r2SCAN+rVV10 run on PtVTe₄ (space group No. 12) finished: atomic volume = 26.9 Å^3/atom
LAK run on NbW₃ (space group No. 225) finished: atomic volume = 16.8 Å^3/atom
DFT-r2SCAN run on LaZrSb (space group No. 139) finished: atomic volume = 28.3 Å^3/atom
r2SCAN+rVV10 run on Ca2HgSb (space group Amm2) finished: atomic volume = 28.8 Å^3/atom
r2SCANh run on Mg₂ZnO₃ (space group No. 160) finished: atomic volume = 11.7 Å^3/atom
DFT-r2SCAN run on PuPd (space group Pnma) finished: atomic volume = 23.4 Å^3/atom; vs measured: volume = 23.62 Å³/atom (diffraction)
rVV10 run on Al₂P₂SeS₅ (space group No. 8) finished: atomic volume = 23.3 Å^3/atom
r2SCAN+rVV10 run on Rb₃Sr₂USe₆ (space group No. 12) finished: atomic volume = 32.8 Å^3/atom
DFT-r2SCAN run on Na4SrLa3Ta2V6O24 (space group C2) finished: atomic volume = 11.5 Å^3/atom
DFT-r2SCAN run on Ag₄TeO₅ (space group No. 87) finished: atomic volume = 13.8 Å^3/atom
DFT-PBEsol run on Y₂Ag₂TeSe₃ (space group No. 8) finished: atomic volume = 24.6 Å^3/atom
DFT-r2SCAN run on Ru₂FeSi (space group No. 225) finished: atomic volume = 12.7 Å^3/atom